Formula	Symmetry	Functional	Thermal expansion coefficient along the c axis at 300 K from a machine-learned potential [ppm/K]	measured
manganosite (MnO)	-	a learned potential, quasi-harmonic to first order, on a structure that the potential relaxed and DFT didn't	11.6	linear thermal expansion coefficient 11.4 10⁻⁶/K (293 K, dilatometry)
NiAs-type PV	-	a learned potential, quasi-harmonic to first order, on a structure that the potential relaxed and DFT didn't	2.8	-
rhombohedral MnNi₃O₄	R3̄m, no. 166	a learned potential, quasi-harmonic to first order, on a structure that the potential relaxed and DFT didn't	10.5	-
Gd2Ni3B6	Cmmm	a learned potential, quasi-harmonic to first order, on a structure that the potential relaxed and DFT didn't	12.3	-
MgTcB4	Pbam	a learned potential, quasi-harmonic to first order, on a structure that the potential relaxed and DFT didn't	5.8	-
cubic NbRuSb	F4̄3m, no. 216	PET-OMAD, quasi-harmonic to first order, on a structure that the potential relaxed and DFT didn't	8.0	-
LaCrTeO6	P-31c	a learned potential, quasi-harmonic to first order, on a structure that the potential relaxed and DFT didn't	1.6	-
TaIrSi	Pnma	a learned potential, quasi-harmonic to first order, on a structure that the potential relaxed and DFT didn't	6.4	-